{"compound": "Ir2K3O6", "space_group": "R-3", "method": "r2SCAN shifted to the HSE06 gap", "ε_inf": 13.4, "optical birefringence (λ → ∞)": 3.624, "589 nm birefringence": 0.642, "absorption threshold for vertical transitions at α = 1 μm⁻¹ [eV]": 1.05, "calculated absorption onset relative to the band gap [eV]": 0.03}
{"compound": "barium calcium tungstate", "space_group": "I4/m", "method": "HSE06", "ε_inf": 3.97, "n": 1.99, "optical anisotropy Δn": 0.008, "R (below Eg)": 0.110, "electronic polarizability [Å³ per formula unit]": 17.6}
{"compound": "Ca2Nb2O7", "space_group": "Fd-3m", "method": "r2SCAN", "remark": "has imaginary modes", "ε_inf": 5.10, "n": 2.26, "optical anisotropy Δn": 0.000, "R (below Eg)": 0.149, "electronic polarizability [Å³ per formula unit]": 19.6, "highest infrared-active longitudinal optical mode frequency [cm⁻¹]": 780, "experimental value": "Ca2Nb2O7 (P21): refractive index 2.17 (single crystal, greatest principal value)"}
{"compound": "C3H5NO2SZn", "space_group": "P212121", "method": "HSE06", "ε_inf": 3.09, "n": 1.76, "optical anisotropy Δn": 0.046, "R (below Eg)": 0.075, "electronic polarizability [Å³ per formula unit]": 11.9}
{"compound": "BaNiO6Ru", "space_group": "C2", "method": "r2SCAN+U and HSE06", "remark": "has imaginary modes", "ε_inf": 6.51, "n": 2.55, "optical anisotropy Δn": 0.941, "R (below Eg)": 0.191, "electronic polarizability [Å³ per formula unit]": 19.7, "highest infrared-active longitudinal optical mode frequency [cm⁻¹]": 746}
{"compound": "Ca2GaMoO6", "space_group": "P21/c", "method": "HSE06", "ε_inf": 4.60, "n": 2.15, "optical anisotropy Δn": 0.036, "R (below Eg)": 0.133, "electronic polarizability [Å³ per formula unit]": 14.8}
{"compound": "CuK2Se4Ta", "space_group": "Fddd", "method": "r2SCAN and r2SCAN+rVV10", "ε_inf": 4.73, "ionic dielectric constant": 2.98, "n": 2.17, "optical anisotropy Δn": 0.346, "R (below Eg)": 0.137, "electronic polarizability [Å³ per formula unit]": 30.1}
{"compound": "rubidium tetraperoxoniobate", "space_group": "I-42m", "method": "r2SCAN", "ε_inf": 2.67, "ionic dielectric constant": 5.48, "n": 1.63, "optical anisotropy Δn": 0.001, "R (below Eg)": 0.058, "electronic polarizability [Å³ per formula unit]": 17.1}
{"compound": "AsIn3SSe2", "space_group": "Pmn21", "method": "r2SCAN and r2SCAN+rVV10", "ε_inf": 7.51, "ionic dielectric constant": 4.86, "n": 2.74, "optical anisotropy Δn": 0.071, "R (below Eg)": 0.217, "electronic polarizability [Å³ per formula unit]": 32.5}
{"compound": "AgF5Pt", "space_group": "C2/c", "method": "r2SCAN", "ε_inf": 3.92, "ionic dielectric constant": 1.71, "n": 1.98, "optical anisotropy Δn": 0.258, "R (below Eg)": 0.108, "electronic polarizability [Å³ per formula unit]": 12.9}
{"compound": "ErNa3O8V2", "space_group": "P21/c", "method": "r2SCAN", "remark": "has imaginary modes", "ε_inf": 3.24, "n": 1.80, "optical anisotropy Δn": 0.051, "R (below Eg)": 0.082, "electronic polarizability [Å³ per formula unit]": 19.3, "highest infrared-active longitudinal optical mode frequency [cm⁻¹]": 969}
{"compound": "Bi6O12Se", "space_group": "R-3", "method": "r2SCAN", "ε_inf": 5.92, "ionic dielectric constant": 26.2, "n": 2.43, "optical anisotropy Δn": 0.199, "R (below Eg)": 0.174, "electronic polarizability [Å³ per formula unit]": 42.6}
{"compound": "CuS7SiSm3", "space_group": "P63", "method": "r2SCAN", "ε_inf": 6.85, "ionic dielectric constant": 7.85, "n": 2.62, "optical anisotropy Δn": 0.069, "R (below Eg)": 0.200, "electronic polarizability [Å³ per formula unit]": 39.7}
{"compound": "AgF5H", "space_group": "P-1", "method": "r2SCAN+rVV10 shifted to the HSE06 gap", "ε_inf": 11.4, "optical birefringence (λ → ∞)": 3.280, "589 nm birefringence": 0.529, "absorption threshold for vertical transitions at α = 1 μm⁻¹ [eV]": 1.80, "calculated absorption onset relative to the band gap [eV]": 0.05}
{"compound": "α-magnesium hydride", "method": "r2SCAN", "ε_inf": 3.63, "ionic dielectric constant": 5.66, "n": 1.91, "optical anisotropy Δn": 0.008, "R (below Eg)": 0.097, "electronic polarizability [Å³ per formula unit]": 3.36, "experimental value": "refractive index 1.95 (alpha, rutile type, at 589.3 nm, in the basal plane, optical measurement)"}
{"compound": "Y6SeO12", "space_group": "R-3", "method": "HSE06", "ε_inf": 3.77, "n": 1.94, "optical anisotropy Δn": 0.022, "R (below Eg)": 0.102, "electronic polarizability [Å³ per formula unit]": 28.7}
{"compound": "Mn2P2Sr", "space_group": "I4/mmm", "method": "HSE06", "ε_inf": 10.0, "n": 3.16, "optical anisotropy Δn": 0.122, "R (below Eg)": 0.270, "electronic polarizability [Å³ per formula unit]": 17.7}
{"compound": "AlO6Y3", "space_group": "Cmc21", "method": "r2SCAN", "ε_inf": 3.68, "ionic dielectric constant": 9.55, "n": 1.92, "optical anisotropy Δn": 0.021, "R (below Eg)": 0.099, "electronic polarizability [Å³ per formula unit]": 14.7}
{"compound": "FeO6SbSr2", "space_group": "C2/m", "method": "r2SCAN+U and HSE06", "ε_inf": 4.26, "ionic dielectric constant": 17.4, "n": 2.06, "optical anisotropy Δn": 0.014, "R (below Eg)": 0.121, "electronic polarizability [Å³ per formula unit]": 15.5}
{"compound": "ZnSnAsP", "space_group": "Cc", "method": "r2SCAN", "ε_inf": 11.9, "ionic dielectric constant": 2.25, "n": 3.45, "optical anisotropy Δn": 0.078, "R (below Eg)": 0.303, "electronic polarizability [Å³ per formula unit]": 17.9}
{"compound": "barium cyanate", "space_group": "R-3c", "method": "r2SCAN", "ε_inf": 3.04, "ionic dielectric constant": 4.93, "n": 1.74, "optical anisotropy Δn": 0.297, "R (below Eg)": 0.073, "electronic polarizability [Å³ per formula unit]": 9.53}
{"compound": "Hf3Lu4O12", "space_group": "P-1", "method": "r2SCAN", "ε_inf": 4.15, "ionic dielectric constant": 13.7, "n": 2.04, "optical anisotropy Δn": 0.046, "R (below Eg)": 0.117, "electronic polarizability [Å³ per formula unit]": 29.4}
{"compound": "In2O6W", "space_group": "P42/mnm", "method": "r2SCAN", "ε_inf": 5.02, "ionic dielectric constant": 22.2, "n": 2.24, "optical anisotropy Δn": 0.117, "R (below Eg)": 0.147, "electronic polarizability [Å³ per formula unit]": 15.2}
{"compound": "Ca2SSb2Sr2", "space_group": "I4/mmm", "method": "r2SCAN and r2SCAN+rVV10", "ε_inf": 7.97, "ionic dielectric constant": 18.3, "n": 2.82, "optical anisotropy Δn": 0.125, "R (below Eg)": 0.227, "electronic polarizability [Å³ per formula unit]": 38.0}
{"compound": "Cd(H2PO4)2·2H2O", "space_group": "P21/c", "method": "HSE06", "ε_inf": 2.41, "n": 1.55, "optical anisotropy Δn": 0.073, "R (below Eg)": 0.047, "electronic polarizability [Å³ per formula unit]": 15.1}
{"compound": "cadmium selenide", "space_group": "P42/mnm", "method": "HSE06", "ε_inf": 5.69, "n": 2.39, "optical anisotropy Δn": 0.039, "R (below Eg)": 0.167, "electronic polarizability [Å³ per formula unit]": 8.68, "experimental value": "CdSe (P63mc): refractive index 2.6 (300 K, near the band gap, on its long-wavelength side), size of the birefringence 0.019 (single crystal, positive uniaxial); CdSe (wurtzite, P63mc): electronic permittivity 6.1 (directional average)"}
{"compound": "magnesium molybdate", "space_group": "P2/c", "method": "r2SCAN", "ε_inf": 4.27, "ionic dielectric constant": 8.26, "n": 2.07, "optical anisotropy Δn": 0.322, "R (below Eg)": 0.121, "electronic polarizability [Å³ per formula unit]": 9.12, "experimental value": "MgMoO4 (C2/m): refractive index 1.82 (powder, at 589 nm, least principal value, grain immersion in white light)"}
{"compound": "F2MgSSr", "space_group": "P4mm", "method": "HSE06", "ε_inf": 3.01, "n": 1.73, "optical anisotropy Δn": 0.104, "R (below Eg)": 0.072, "electronic polarizability [Å³ per formula unit]": 8.35}
{"compound": "YBiO4", "space_group": "I41/a", "method": "HSE06", "ε_inf": 4.87, "n": 2.21, "optical anisotropy Δn": 0.072, "R (below Eg)": 0.142, "electronic polarizability [Å³ per formula unit]": 10.6}
{"compound": "AlS5Sr2Y", "space_group": "Cmc21", "method": "HSE06", "ε_inf": 4.72, "n": 2.17, "optical anisotropy Δn": 0.060, "R (below Eg)": 0.137, "electronic polarizability [Å³ per formula unit]": 28.6}
{"compound": "Ag3F7Mg2", "space_group": "I4/mmm", "method": "HSE06", "ε_inf": 2.54, "n": 1.59, "optical anisotropy Δn": 0.005, "R (below Eg)": 0.052, "electronic polarizability [Å³ per formula unit]": 12.3}
{"compound": "CsSe3Sn", "space_group": "P-1", "method": "r2SCAN and r2SCAN+rVV10", "ε_inf": 5.80, "ionic dielectric constant": 4.33, "n": 2.41, "optical anisotropy Δn": 0.579, "R (below Eg)": 0.171, "electronic polarizability [Å³ per formula unit]": 24.8}